Calculated properties

According to DFT (r2SCAN), Mg1 Sn2 Y2 (Immm, orthorhombic) has a hull distance of 82 meV per atom, an atomisation energy per atom of 3.96 eV/atom, a total density of states (TDOS) at E_F of 0.52 per eV per atom, a bare electronic specific heat coefficient γ of 6.15 mJ/(mol K²), a density of 5.49 g/cm^3 and a formation energy per atom including spin-orbit coupling of -0.668 eV/atom.
According to DFT (r2SCAN), Zr6Fe2Ga (Immm) has a hull distance of 146 meV per atom, an atomisation energy per atom of 5.24 eV/atom, a total density of states (TDOS) at E_F of 0.88 per eV per atom, a bare electronic specific heat coefficient γ of 18.72 mJ/(mol K²) and a density of 6.75 g/cm^3.
At the DFT (r2SCAN) level, Heusler Ni2MnSn (Fm-3m) shows a hull distance of 10 meV per atom, an atomisation energy per atom of 4.19 eV/atom, a total density of states (TDOS) at E_F of 0.50 per eV per atom, a bare electronic specific heat coefficient γ of 4.72 mJ/(mol K²), a density of 8.86 g/cm^3 and a formation energy per atom including spin-orbit coupling of -0.239 eV/atom. Experimentally, it has a formation enthalpy of -118.8 kJ/mol (298 K, direct reaction calorimetry).
According to DFT (r2SCAN), Ga1 S5 Sr2 Zr1 (Cmc21, orthorhombic) has a hull distance of 73 meV per atom, an atomisation energy per atom of 4.80 eV/atom, a total density of states (TDOS) at E_F of 0.22 per eV per atom, a bare electronic specific heat coefficient γ of 4.59 mJ/(mol K²) and a density of 3.98 g/cm^3.
At the DFT (r2SCAN) level, Ag1 Ba2 Pt3 Si4 (P-4m2, tetragonal) shows a hull distance of 149 meV per atom, an atomisation energy per atom of 4.97 eV/atom, a total density of states (TDOS) at E_F of 0.49 per eV per atom, a bare electronic specific heat coefficient γ of 11.6 mJ/(mol K²), a density of 8.96 g/cm^3 and a formation energy per atom including spin-orbit coupling of -0.698 eV/atom.
According to DFT (r2SCAN), Mo5Cr (Cmmm) has a hull distance of 86 meV per atom, an atomisation energy per atom of 5.19 eV/atom, a total density of states (TDOS) at E_F of 0.45 per eV per atom, a bare electronic specific heat coefficient γ of 6.42 mJ/(mol K²) and a density of 9.74 g/cm^3.
At the DFT (r2SCAN) level, As1 La2 Pt6 (C2/m, monoclinic) shows a hull distance of 92 meV per atom, an atomisation energy per atom of 5.94 eV/atom, a total density of states (TDOS) at E_F of 0.37 per eV per atom, a bare electronic specific heat coefficient γ of 7.83 mJ/(mol K²), a density of 14.64 g/cm^3 and a formation energy per atom including spin-orbit coupling of -0.917 eV/atom.
According to DFT (r2SCAN), Mg1 Pd2 Si1 (Cmcm, orthorhombic) has a hull distance of 0.0 meV per atom, an atomisation energy per atom of 4.33 eV/atom, a total density of states (TDOS) at E_F of 0.28 per eV per atom, a bare electronic specific heat coefficient γ of 2.64 mJ/(mol K²) and a density of 7.21 g/cm^3.
According to DFT (r2SCAN), Ag2 Al1 Zr2 (Cmmm, orthorhombic) has a hull distance of 92 meV per atom, an atomisation energy per atom of 4.32 eV/atom, a total density of states (TDOS) at E_F of 0.53 per eV per atom, a bare electronic specific heat coefficient γ of 6.25 mJ/(mol K²) and a density of 7.22 g/cm^3.
According to DFT (r2SCAN), Ag1 Ca1 In1 (Pnma, orthorhombic) has a hull distance of 0.0 meV per atom, an atomisation energy per atom of 2.91 eV/atom, a total density of states (TDOS) at E_F of 0.37 per eV per atom, a bare electronic specific heat coefficient γ of 2.61 mJ/(mol K²) and a density of 5.93 g/cm^3.
At the DFT (r2SCAN) level, Ag1 In1 Ti1 (Cmcm, orthorhombic) shows a hull distance of 64 meV per atom, an atomisation energy per atom of 3.43 eV/atom, a total density of states (TDOS) at E_F of 0.35 per eV per atom, a bare electronic specific heat coefficient γ of 2.49 mJ/(mol K²) and a density of 8.11 g/cm^3.
At the DFT (r2SCAN) level, Al5 Cr2 Ti1 (I4/mmm, tetragonal) shows a hull distance of 62 meV per atom, an atomisation energy per atom of 3.98 eV/atom, a total density of states (TDOS) at E_F of 0.45 per eV per atom, a bare electronic specific heat coefficient γ of 8.56 mJ/(mol K²) and a density of 3.95 g/cm^3.
At the DFT (r2SCAN) level, RuPdAs6 (C2/m) shows a hull distance of 0.0 meV per atom, an atomisation energy per atom of 3.78 eV/atom, a total density of states (TDOS) at E_F of 0.03 per eV per atom, a bare electronic specific heat coefficient γ of 0.48 mJ/(mol K²) and a density of 6.97 g/cm^3.
According to DFT (r2SCAN), Ga5 Sb1 Sc6 (Cmmm, orthorhombic) has a hull distance of 131 meV per atom, an atomisation energy per atom of 4.04 eV/atom, a total density of states (TDOS) at E_F of 0.65 per eV per atom, a bare electronic specific heat coefficient γ of 18.4 mJ/(mol K²), a density of 5.29 g/cm^3 and a formation energy per atom including spin-orbit coupling of -0.630 eV/atom.
At the r2SCAN+rVV10 level, Ag2 As2 Ba1 Eu1 (P-3m1, trigonal) shows a hull distance of 0.0 meV per atom, an atomisation energy per atom of 3.78 eV/atom, a total density of states (TDOS) at E_F of 0.08 per eV per atom, a bare electronic specific heat coefficient γ of 1.08 mJ/(mol K²) and a density of 7.20 g/cm^3.
According to DFT (r2SCAN), Sc2MgCo9 (R-3m) has a hull distance of 51 meV per atom, an atomisation energy per atom of 4.46 eV/atom, a total density of states (TDOS) at E_F of 0.78 per eV per atom, a bare electronic specific heat coefficient γ of 22.1 mJ/(mol K²) and a density of 6.72 g/cm^3.
At the DFT (r2SCAN) level, Ag1 Cu2 Sc3 (P4/mmm, tetragonal) shows a hull distance of 2 meV per atom, an atomisation energy per atom of 4.06 eV/atom, a total density of states (TDOS) at E_F of 0.66 per eV per atom, a bare electronic specific heat coefficient γ of 9.30 mJ/(mol K²) and a density of 5.71 g/cm^3.
At the DFT (r2SCAN) level, NdBe13 (Fm-3c) shows a hull distance of 0.0 meV per atom, a total density of states (TDOS) at E_F of 0.18 per eV per atom, a bare electronic specific heat coefficient γ of 6.0 mJ/(mol K²) and a density of 3.17 g/cm^3. In the lab, it shows a density of 3.126 g/cm³ (X-ray density).
According to r2SCAN+rVV10, plutonium telluride (PuTe) (Fm-3m, cubic) has a hull distance of 0.0 meV per atom, an atomisation energy per atom of 4.55 eV/atom, a total density of states (TDOS) at E_F of 1.08 per eV per atom, a bare electronic specific heat coefficient γ of 5.08 mJ/(mol K²), a density of 9.91 g/cm^3 and a formation energy per atom including spin-orbit coupling of -1.363 eV/atom. In experiments on it, the density is 10.33 g/cm³ (NaCl type, X-ray density).
At the DFT (r2SCAN) level, G-phase Mg6Ni16Si7 shows a hull distance of 0.0 meV per atom, an atomisation energy per atom of 4.58 eV/atom, a total density of states (TDOS) at E_F of 0.58 per eV per atom, a bare electronic specific heat coefficient γ of 39.7 mJ/(mol K²) and a density of 6.05 g/cm^3.
According to DFT (r2SCAN), Eu3 Ga2 P4 (C2/c, monoclinic) has a hull distance of 5 meV per atom, an atomisation energy per atom of 3.93 eV/atom, a total density of states (TDOS) at E_F of 0.06 per eV per atom, a bare electronic specific heat coefficient γ of 1.35 mJ/(mol K²) and a density of 5.64 g/cm^3.
At the DFT (r2SCAN) level, In4 La1 Mn1 (Pmma, orthorhombic) shows a hull distance of 75 meV per atom, an atomisation energy per atom of 3.13 eV/atom, a total density of states (TDOS) at E_F of 0.33 per eV per atom, a bare electronic specific heat coefficient γ of 4.68 mJ/(mol K²) and a density of 7.38 g/cm^3.
At the DFT (r2SCAN) level, La2 Pt1 Rh3 Sn4 (P-4m2, tetragonal) shows a hull distance of 32 meV per atom, an atomisation energy per atom of 5.13 eV/atom, a total density of states (TDOS) at E_F of 0.73 per eV per atom, a bare electronic specific heat coefficient γ of 17.3 mJ/(mol K²), a density of 9.45 g/cm^3 and a formation energy per atom including spin-orbit coupling of -0.828 eV/atom.
At the DFT (r2SCAN) level, Ba6ZnIn5 (Cmmm) shows a hull distance of 59 meV per atom, an atomisation energy per atom of 2.60 eV/atom, a total density of states (TDOS) at E_F of 0.79 per eV per atom, a bare electronic specific heat coefficient γ of 22.3 mJ/(mol K²) and a density of 5.32 g/cm^3.